Computed values

Q: What does r2SCAN give for EuAsO₄ (I4₁/amd, No. 141)?
A: The mean atomic volume is 13.8 Å³/atom.
Measurements on it find a volume of 13.62 Å³/atom (295 K, diffraction).

Q: What does LDA give for CdIn₂ (Fm-3m, No. 225)?
A: The mean atomic volume is 25.4 Å³/atom.

Q: What does r2SCAN give for Sr₅Fe₆O₁₈ (R3m, No. 160)?
A: The mean atomic volume is 12.3 Å³/atom.

Task: estimate the r2SCAN result for Li₆IrO₆ (R-3, No. 148).
Answer: mean atomic volume 9.3 Å³/atom

Task: estimate the PBEsol result for ZnO (F-43m).
Answer: mean atomic volume 11.8 Å³/atom
Experiment gives ZnO (P63mc) a volume of 11.90 Å³/atom (293 K, diffraction).

Q: What does r2SCAN give for SmRh₂B₂C (P4/mmm, No. 123)?
A: The mean atomic volume is 12.6 Å³/atom.

Q: What does PBEsol give for RbCuBr₃ (Pm-3m, No. 221)?
A: The mean atomic volume is 26.2 Å³/atom.

Q: What does r²SCAN+rVV10 give for CsOH (P4mm, No. 99)?
A: The mean atomic volume is 18.1 Å³/atom.

Q: What does r²SCAN+rVV10 give for AsSeI (P2₁2₁2₁, No. 19)?
A: The mean atomic volume is 29.9 Å³/atom.
Experimentally, AsSeI (P21/c) has a volume of 30.09 Å³/atom (diffraction).

Task: estimate the r2SCAN result for Y₄SiBi₃ (I4/mmm, No. 139).
Answer: mean atomic volume 30.1 Å³/atom

Task: estimate the r2SCAN result for TlSeH (P4/nmm).
Answer: mean atomic volume 24.6 Å³/atom

Q: What does r²SCAN+rVV10 give for La₂Ni₃Bi₄ (P4mm, No. 99)?
A: The mean atomic volume is 23.5 Å³/atom.

Task: estimate the r²SCAN+U result for Ca₂FeTaO₆ (P2₁/c, No. 14).
Answer: mean atomic volume 11.7 Å³/atom

Task: estimate the r²SCAN+rVV10 result for Tl2GeTeO6 (P-31c) (no spin).
Answer: mean atomic volume 16.3 Å³/atom

Q: What does r2SCAN give for H₃SI (R3m, No. 160)?
A: The mean atomic volume is 18.8 Å³/atom.

Q: What does r²SCAN+rVV10 give for Cs₂PtI₄Cl₂ (I4/mmm, No. 139)?
A: The mean atomic volume is 37.4 Å³/atom.

Task: estimate the PBEsol result for YRh₅ (P6/mmm, No. 191).
Answer: mean atomic volume 16.3 Å³/atom
Experimentally, it has a volume of 16.38 Å³/atom (diffraction).

Task: estimate the r2SCAN result for CaSiB₃ (Cmmm, No. 65).
Answer: mean atomic volume 12.9 Å³/atom

Q: What does PBEsol give for In₅P₂As₃ (C2, No. 5)?
A: The mean atomic volume is 27.1 Å³/atom.

Q: What does PET-OMat-S (machine-learned potential) give for TiAl (P-6m2, No. 187)?
A: The mean atomic volume is 16.6 Å³/atom.

Task: estimate the r2SCAN result for V₆Si₂B (P-62m, No. 189).
Answer: mean atomic volume 12.3 Å³/atom

Task: estimate the SevenNet-l3i5 (machine-learned potential) result for YLuGe2O7 (C2).
Answer: mean atomic volume 14.1 Å³/atom

Q: What does r2SCAN give for full-Heusler Fe₂VGa?
A: The mean atomic volume is 12.2 Å³/atom.

Q: What does r²SCAN+U give for Cs₂Ba₂V₃F₁₂ (R-3m, No. 166)?
A: The mean atomic volume is 16.6 Å³/atom.

Q: What does r2SCAN give for BaIn₂Ga₂ (I4/mmm, No. 139)?
A: The mean atomic volume is 25.9 Å³/atom.

Task: estimate the vdW-DF2 result for antiperovskite Ti3InC (Pm-3m).
Answer: mean atomic volume 16.3 Å³/atom

Q: What does MS2 give for TaMo (Pm-3m)?
A: The mean atomic volume is 16.4 Å³/atom.

Q: What does r2SCAN give for LuThN2 (I41/amd)?
A: The mean atomic volume is 15.4 Å³/atom.

Task: estimate the r²SCAN+rVV10 result for CoMn2S2Br2 (P-4m2).
Answer: mean atomic volume 23.7 Å³/atom

Q: What does LDA give for SrRhH₇ (R3m, No. 160)?
A: The mean atomic volume is 10.9 Å³/atom.

Q: What does r2SCAN give for CuAl₂Ge₂As₅ (Imm2, No. 44)?
A: The mean atomic volume is 22.4 Å³/atom.

Task: estimate the PET-MAD-S 1.6 (machine-learned potential) result for Ge₅C (I-4m2, No. 119).
Answer: mean atomic volume 18.8 Å³/atom